| Element | Ionization energy (eV) |
|---|---|
| Pd | 8.34 |
| Po | 8.42 |
| Es | 6.37 |
| Be | 9.32 |